First-principles data

Formula & Space group & Method & Volume per atom [Å3/atom] & measured \\
\hline
Li$_{3}$SrAlO$_{4}$ & P-1 & r²SCAN+rVV10 & 10.7 & - \\
Ba4O(O2)3 & I4/mmm & r2SCAN & 17.7 & - \\
GeSi$_{5}$C$_{6}$ & R3 & PBEsol & 10.6 & - \\
C16H17ClO & P-1 & r²SCAN+rVV10 & 8.7 & - \\
LaScGe & I4/mmm & PBEsol & 24.8 & - \\
Au$_{2}$Ag$_{2}$SnBi & Cmcm & r2SCAN & 21.3 & - \\
cubic zirconium oxide sulfide & - & r2SCAN & 15.6 & volume 15.40 Å³/atom (diffraction) \\
LaZnSi & Pmmm & r2SCAN & 22.5 & - \\
Ra$_{2}$GeO$_{4}$ & I4/mmm & PBEsol & 15.7 & - \\
Ga$_{2}$Ge$_{2}$O$_{7}$ & C2/m & HSE06 & 11.3 & - \\
Nb$_{6}$V$_{2}$O$_{7}$ & Fm-3m & r2SCAN & 11.3 & - \\
AgPdSe$_{2}$ & R-3m & r2SCAN & 19.6 & - \\
La2Pd6Sb3 & P-62m & r2SCAN & 21.8 & - \\
Y$_{4}$Zn$_{2}$In$_{5}$ & P2/m & r2SCAN & 24.5 & - \\
SrNi$_{3}$Si$_{2}$ & P6$_{3}$/mmc & r2SCAN & 15.8 & - \\
beryllium peroxide & Pa-3 & HSE06 & 6.4 & - \\